As measured, InGaO3 (P63/mmc) has a volume of 11.42 Å³/atom (diffraction).
Task: estimate the MACE-MPA-0 (machine-learned potential) result for InGaO3 (R32).
Answer: V/N 11.6 Å^3/atom

Task: estimate the HSE06+D3 result for UTeO6 (P21/c).
Answer: V/N 14.1 Å^3/atom

In the lab, NaYO2 (C2/c) shows a volume of 13.62 Å³/atom (diffraction).
Q: What does PET-OMAD-S (machine-learned potential) give for sodium yttrium oxide (NaYO2) (R-3m)?
A: The V/N is 13.7 Å^3/atom.

Experimentally, unstrained BN (F-43m) has a volume of 5.91 Å³/atom (diffraction).
Q: What does DFT-PBEsol give for zincblende boron nitride (biaxially strained by +1% in the (001) plane)?
A: The V/N is 6.0 Å^3/atom.

Measurements on PbS (Fm-3m) at ambient pressure find a volume of 25.91 Å³/atom (150 K, diffraction).
Task: estimate the DFT (LDA) result for galena (lead(II) sulfide) (Fm-3m) (under 1 GPa pressure).
Answer: V/N 24.5 Å^3/atom

Experimentally, SrAg2 (Imma) has a volume of 25.57 Å³/atom (diffraction).
Q: What does DFT (r2SCAN) give for SrAg2 (Fd-3m)?
A: The V/N is 24.3 Å^3/atom.

Task: estimate the hybrid DFT (HSE06) result for lead metatantalate (PbTa2O6) (P-31m).
Answer: V/N 14.6 Å^3/atom

When KF (Fm-3m) is measured, the volume is 19.11 Å³/atom (diffraction).
Q: What does DFT-PBEsol give for B1 potassium fluoride?
A: The V/N is 18.5 Å^3/atom.

Experiment gives NbGa3 (I4/mmm) a volume of 15.69 Å³/atom (diffraction).
Task: estimate the DFT-PBE result for NbGa3 (I4/mmm).
Answer: V/N 16.1 Å^3/atom

Task: estimate the DFT (r2SCAN) result for Ra2LaOsO6 (Fm-3m).
Answer: V/N 16.3 Å^3/atom

Q: What does r²SCAN+rVV10 give for Y5Ir2Pb (I4/mcm)?
A: The V/N is 25.4 Å^3/atom.

Q: What does DFT (r2SCAN) give for Sr2BiSbO6 (P2_1/c)?
A: The V/N is 14.7 Å^3/atom.